Simulation summary

C4CuN4Ni (space group Cmcm, No. 63)
functional: r²SCAN+rVV10
vibrational entropy (50 K): 23 J/(mol K)
vibrational entropy (100 K): 64 J/(mol K)
vibrational entropy (200 K): 141 J/(mol K)
vibrational entropy (298 K): 205 J/(mol K)
vibrational entropy (600 K): 340 J/(mol K)
vibrational entropy (1000 K): 452 J/(mol K)

BrClHSc (space group P6_3mc, No. 186)
functional: r²SCAN+rVV10
vibrational entropy (50 K): 7.2 J/(mol K)
vibrational entropy (100 K): 27.6 J/(mol K)
vibrational entropy (200 K): 65.6 J/(mol K)
vibrational entropy (298 K): 93.2 J/(mol K)
vibrational entropy (600 K): 149.6 J/(mol K)
vibrational entropy (1000 K): 196.0 J/(mol K)

Cd3MgTe4 (space group I-42m, No. 121)
functional: r²SCAN+rVV10
vibrational entropy (50 K): 77.6 J/(mol K)
vibrational entropy (100 K): 165.6 J/(mol K)
vibrational entropy (200 K): 285.6 J/(mol K)
vibrational entropy (298 K): 360.8 J/(mol K)
vibrational entropy (600 K): 497.6 J/(mol K)
vibrational entropy (1000 K): 599.2 J/(mol K)

α-Ba2F8Zr
functional: r²SCAN
vibrational entropy (50 K): 31 J/(mol K)
vibrational entropy (100 K): 95 J/(mol K)
vibrational entropy (200 K): 211 J/(mol K)
vibrational entropy (298 K): 300 J/(mol K)
vibrational entropy (600 K): 478 J/(mol K)
vibrational entropy (1000 K): 615 J/(mol K)

GaVF6 (space group R-3)
functional: r²SCAN+U
vibrational entropy (50 K): 8.8 J/(mol K)
vibrational entropy (100 K): 38.4 J/(mol K)
vibrational entropy (200 K): 109.6 J/(mol K)
vibrational entropy (298 K): 168.8 J/(mol K)
vibrational entropy (600 K): 292.8 J/(mol K)
vibrational entropy (1000 K): 391.2 J/(mol K)

K2NiF4-type CoLaO4Sr (space group I4mm, No. 107)
functional: r²SCAN+U
vibrational entropy (50 K): 7.7 J/(mol K)
vibrational entropy (100 K): 35.0 J/(mol K)
vibrational entropy (200 K): 97.3 J/(mol K)
vibrational entropy (298 K): 149.1 J/(mol K)
vibrational entropy (600 K): 257.6 J/(mol K)
vibrational entropy (1000 K): 343.7 J/(mol K)

spinel Al2HgS4
functional: r²SCAN
vibrational entropy (50 K): 20.3 J/(mol K)
vibrational entropy (100 K): 56.7 J/(mol K)
vibrational entropy (200 K): 130.9 J/(mol K)
vibrational entropy (298 K): 188.3 J/(mol K)
vibrational entropy (600 K): 302.4 J/(mol K)
vibrational entropy (1000 K): 389.9 J/(mol K)

Br5KPb2 (space group I4/mcm, No. 140)
functional: r²SCAN+rVV10
vibrational entropy (50 K): 94.4 J/(mol K)
vibrational entropy (100 K): 202.4 J/(mol K)
vibrational entropy (200 K): 331.2 J/(mol K)
vibrational entropy (298 K): 408.8 J/(mol K)
vibrational entropy (600 K): 547.2 J/(mol K)
vibrational entropy (1000 K): 649.6 J/(mol K)

Li4TaN3 (space group Ibca)
functional: r²SCAN
vibrational entropy (50 K): 4.8 J/(mol K)
vibrational entropy (100 K): 20.8 J/(mol K)
vibrational entropy (200 K): 68.8 J/(mol K)
vibrational entropy (298 K): 117.6 J/(mol K)
vibrational entropy (600 K): 232.0 J/(mol K)
vibrational entropy (1000 K): 328.0 J/(mol K)

CsSbO2 (space group C2/c)
functional: r²SCAN
vibrational entropy (50 K): 27.2 J/(mol K)
vibrational entropy (100 K): 57.6 J/(mol K)
vibrational entropy (200 K): 102.0 J/(mol K)
vibrational entropy (298 K): 134.0 J/(mol K)
vibrational entropy (600 K): 197.6 J/(mol K)
vibrational entropy (1000 K): 247.2 J/(mol K)

Cd2Mn3O8 (space group C2/m, No. 12)
functional: r²SCAN+U
vibrational entropy (50 K): 13 J/(mol K)
vibrational entropy (100 K): 51 J/(mol K)
vibrational entropy (200 K): 139 J/(mol K)
vibrational entropy (298 K): 224 J/(mol K)
vibrational entropy (600 K): 415 J/(mol K)
vibrational entropy (1000 K): 571 J/(mol K)

Ni3PtO2(BO3)2 (space group C2/m)
functional: r²SCAN+U
vibrational entropy (50 K): 7 J/(mol K)
vibrational entropy (100 K): 39 J/(mol K)
vibrational entropy (200 K): 125 J/(mol K)
vibrational entropy (298 K): 206 J/(mol K)
vibrational entropy (600 K): 395 J/(mol K)
vibrational entropy (1000 K): 557 J/(mol K)

Ag3S3Y (space group R-3, No. 148)
functional: r²SCAN
vibrational entropy (50 K): 65.1 J/(mol K)
vibrational entropy (100 K): 134.4 J/(mol K)
vibrational entropy (200 K): 232.4 J/(mol K)
vibrational entropy (298 K): 296.8 J/(mol K)
vibrational entropy (600 K): 415.1 J/(mol K)
vibrational entropy (1000 K): 503.3 J/(mol K)

Ba2ZnMoO6 (space group Fm-3m)
functional: r²SCAN
vibrational entropy (50 K): 19 J/(mol K)
vibrational entropy (100 K): 69 J/(mol K)
vibrational entropy (200 K): 164 J/(mol K)
vibrational entropy (298 K): 240 J/(mol K)
vibrational entropy (600 K): 395 J/(mol K)
vibrational entropy (1000 K): 518 J/(mol K)

Ba2GeS4 (space group Pnma, No. 62)
functional: r²SCAN+rVV10
vibrational entropy (50 K): 42.7 J/(mol K)
vibrational entropy (100 K): 104.3 J/(mol K)
vibrational entropy (200 K): 196.0 J/(mol K)
vibrational entropy (298 K): 257.6 J/(mol K)
vibrational entropy (600 K): 374.5 J/(mol K)
vibrational entropy (1000 K): 462.7 J/(mol K)

O3Tb2 (space group Ia-3, No. 206)
functional: r²SCAN
vibrational entropy (50 K): 8.5 J/(mol K)
vibrational entropy (100 K): 29.5 J/(mol K)
vibrational entropy (200 K): 74.5 J/(mol K)
vibrational entropy (298 K): 112.0 J/(mol K)
vibrational entropy (600 K): 190.0 J/(mol K)
vibrational entropy (1000 K): 251.5 J/(mol K)

SrMnRhO6 (space group P312)
functional: r²SCAN
vibrational entropy (50 K): 12.6 J/(mol K)
vibrational entropy (100 K): 44.1 J/(mol K)
vibrational entropy (200 K): 111.6 J/(mol K)
vibrational entropy (298 K): 171.9 J/(mol K)
vibrational entropy (600 K): 306.0 J/(mol K)
vibrational entropy (1000 K): 414.9 J/(mol K)

MgO8Zn7 (space group Cm, No. 8)
functional: r²SCAN
vibrational entropy (50 K): 24 J/(mol K)
vibrational entropy (100 K): 91 J/(mol K)
vibrational entropy (200 K): 224 J/(mol K)
vibrational entropy (298 K): 338 J/(mol K)
vibrational entropy (600 K): 582 J/(mol K)
vibrational entropy (1000 K): 778 J/(mol K)

Sc2Te3 (space group Immm, No. 71)
functional: r²SCAN+rVV10
vibrational entropy (50 K): 30.5 J/(mol K)
vibrational entropy (100 K): 81.0 J/(mol K)
vibrational entropy (200 K): 153.5 J/(mol K)
vibrational entropy (298 K): 200.5 J/(mol K)
vibrational entropy (600 K): 286.0 J/(mol K)
vibrational entropy (1000 K): 349.0 J/(mol K)

CrNaO6Si2 (space group C2/c, No. 15)
functional: r²SCAN+U
vibrational entropy (50 K): 4 J/(mol K)
vibrational entropy (100 K): 25 J/(mol K)
vibrational entropy (200 K): 85 J/(mol K)
vibrational entropy (298 K): 142 J/(mol K)
vibrational entropy (600 K): 277 J/(mol K)
vibrational entropy (1000 K): 393 J/(mol K)

Cs2Pt3S4 (space group Fmmm, No. 69)
functional: r²SCAN+rVV10
vibrational entropy (50 K): 64.8 J/(mol K)
vibrational entropy (100 K): 142.2 J/(mol K)
vibrational entropy (200 K): 257.4 J/(mol K)
vibrational entropy (298 K): 336.6 J/(mol K)
vibrational entropy (600 K): 486.9 J/(mol K)
vibrational entropy (1000 K): 600.3 J/(mol K)

BeF3K (space group P2_12_12_1, No. 19)
functional: r²SCAN
vibrational entropy (50 K): 14.5 J/(mol K)
vibrational entropy (100 K): 42.0 J/(mol K)
vibrational entropy (200 K): 88.5 J/(mol K)
vibrational entropy (298 K): 124.0 J/(mol K)
vibrational entropy (600 K): 198.0 J/(mol K)
vibrational entropy (1000 K): 258.5 J/(mol K)

SbSe3Sn (space group P2_1/m, No. 11)
functional: r²SCAN+rVV10
vibrational entropy (50 K): 38.5 J/(mol K)
vibrational entropy (100 K): 97.0 J/(mol K)
vibrational entropy (200 K): 174.0 J/(mol K)
vibrational entropy (298 K): 222.0 J/(mol K)
vibrational entropy (600 K): 308.0 J/(mol K)
vibrational entropy (1000 K): 371.5 J/(mol K)

hexagonal H3O3Tb (space group P6_3/m, No. 176)
functional: r²SCAN
vibrational entropy (50 K): 7.0 J/(mol K)
vibrational entropy (100 K): 24.5 J/(mol K)
vibrational entropy (200 K): 67.9 J/(mol K)
vibrational entropy (298 K): 106.4 J/(mol K)
vibrational entropy (600 K): 193.9 J/(mol K)
vibrational entropy (1000 K): 266.7 J/(mol K)
expt.: standard entropy = 128.37 J/(mol K) (hexagonal, 298 K)

Y(SeO3)F (space group P21/m)
functional: r²SCAN
vibrational entropy (50 K): 16.2 J/(mol K)
vibrational entropy (100 K): 48.0 J/(mol K)
vibrational entropy (200 K): 104.4 J/(mol K)
vibrational entropy (298 K): 147.6 J/(mol K)
vibrational entropy (600 K): 238.8 J/(mol K)
vibrational entropy (1000 K): 311.4 J/(mol K)

F3Y (space group P-3c1, No. 165)
functional: r²SCAN
vibrational entropy (50 K): 5.2 J/(mol K)
vibrational entropy (100 K): 22.0 J/(mol K)
vibrational entropy (200 K): 60.4 J/(mol K)
vibrational entropy (298 K): 92.0 J/(mol K)
vibrational entropy (600 K): 156.0 J/(mol K)
vibrational entropy (1000 K): 205.6 J/(mol K)
expt.: F3Y (Pnma): standard entropy = 88.72 J/(mol K) (298.15 K, calorimetric value)

O3Pb2 (space group R-3, No. 148)
functional: r²SCAN+rVV10
vibrational entropy (50 K): 21.5 J/(mol K)
vibrational entropy (100 K): 52.5 J/(mol K)
vibrational entropy (200 K): 105.0 J/(mol K)
vibrational entropy (298 K): 144.5 J/(mol K)
vibrational entropy (600 K): 224.5 J/(mol K)
vibrational entropy (1000 K): 286.5 J/(mol K)
expt.: O3Pb2 (monoclinic, P21/c): standard entropy = 152 J/(mol K) (298 K)

B2ErFe2 (space group I4/mmm, No. 139)
functional: r²SCAN
vibrational entropy (50 K): 7.5 J/(mol K)
vibrational entropy (100 K): 27.0 J/(mol K)
vibrational entropy (200 K): 71.0 J/(mol K)
vibrational entropy (298 K): 108.0 J/(mol K)
vibrational entropy (600 K): 185.5 J/(mol K)
vibrational entropy (1000 K): 247.0 J/(mol K)

Cu2HgS3SnTe (space group Cm, No. 8)
functional: r²SCAN
vibrational entropy (50 K): 55.2 J/(mol K)
vibrational entropy (100 K): 127.2 J/(mol K)
vibrational entropy (200 K): 234.4 J/(mol K)
vibrational entropy (298 K): 307.2 J/(mol K)
vibrational entropy (600 K): 442.4 J/(mol K)
vibrational entropy (1000 K): 543.2 J/(mol K)

Ag6O6Te (space group R-3, No. 148)
functional: r²SCAN
vibrational entropy (50 K): 79 J/(mol K)
vibrational entropy (100 K): 173 J/(mol K)
vibrational entropy (200 K): 312 J/(mol K)
vibrational entropy (298 K): 415 J/(mol K)
vibrational entropy (600 K): 621 J/(mol K)
vibrational entropy (1000 K): 783 J/(mol K)

Al5CuTe8 (space group C2, No. 5)
functional: r²SCAN+rVV10
vibrational entropy (50 K): 87 J/(mol K)
vibrational entropy (100 K): 210 J/(mol K)
vibrational entropy (200 K): 393 J/(mol K)
vibrational entropy (298 K): 519 J/(mol K)
vibrational entropy (600 K): 753 J/(mol K)
vibrational entropy (1000 K): 930 J/(mol K)

BH4LiO4 (space group Pbca, No. 61)
functional: r²SCAN
vibrational entropy (50 K): 5 J/(mol K)
vibrational entropy (100 K): 22 J/(mol K)
vibrational entropy (200 K): 60 J/(mol K)
vibrational entropy (298 K): 98 J/(mol K)
vibrational entropy (600 K): 199 J/(mol K)
vibrational entropy (1000 K): 295 J/(mol K)